Simulation summary

According to BLYP, NiTiSi in #216 (at 5 GPa) has a calculated band gap E$_g$ of 0.91 eV.
According to r2SCAN+rVV10, Ti$_5$Gd$_2$Te$_{12}$ in #147 has a calculated band gap E$_g$ of 0.00 eV.
According to DFT (r2SCAN), HgBaLi$_{12}$ in #226 has a calculated band gap E$_g$ of 0.00 eV.
At the TPSS level, zinc-blende indium monophosphide in #216 (+2.4% uniaxial strain along [110]) shows a calculated band gap E$_g$ of 0.47 eV. Experiment gives unstrained InP (zincblende, F-43m) a band gap of 1.34 eV (300 K, direct).
At the DFT (r2SCAN) level, ZrSc$_3$N$_4$ in #221 shows a calculated band gap E$_g$ of 0.00 eV.
At the r2SCAN+rVV10 level, AgLuOTe in #129 shows a calculated band gap E$_g$ of 1.53 eV.
According to hybrid DFT (HSE06), zirconium(IV) oxide (ZrO$_2$) in #164 has a calculated band gap E$_g$ of 5.61 eV. Measurements on ZrO2 (phase not stated) find a band gap of 5.7 eV (approximate).
According to hybrid DFT (HSE06), Mn$_2$LiNaCl$_6$ in #31 has a calculated band gap E$_g$ of 5.63 eV.
At the DFT-PBEsol level, NbSiO4 in I41md (on the lattice of SiGeO4) (remark: doubtful: a missing or small moment may come from starting with too little spin, or none) shows a calculated band gap E$_g$ of 0.00 eV.
At the hybrid DFT (HSE06) level, PbLi$_2$GeO$_4$ in #121 shows a calculated band gap E$_g$ of 3.95 eV.
According to AM05+SOC, B2 MgLa in Pm-3m (+2% uniaxial strain along [001]) has a calculated band gap E$_g$ of 0.00 eV. Experimentally, unstrained MgLa (Pm-3m) has a band gap of 0 eV (a metal, no gap).
According to PBE+D3(BJ), the (010) surface of GaAl3PAs3 in Cm (10.0 Å film) has a calculated band gap E$_g$ of 0.86 eV.
According to PBE0, VLuS$_4$ in #141 has a calculated band gap E$_g$ of 2.12 eV.
At the DFT (r2SCAN) level, trilithium vanadate (Li$_3$VO$_4$) in #215 shows a calculated band gap E$_g$ of 4.28 eV. As measured, Li3VO4 (Pmn21) has an optical gap of 3.87 eV (single crystal, UV-visible transmission edge).
According to r2SCAN+D3(BJ), tetragonal rutile tin(IV) oxide (+4.5% biaxial strain in the (001) plane) has a calculated band gap E$_g$ of 1.34 eV. Experimentally, unstrained SnO2 (rutile, P42/mnm) has a band gap of 3.7 eV (0 K).
At the DFT-PBE level, tetragonal strontium molybdate(VI) shows a calculated band gap E$_g$ of 3.64 eV.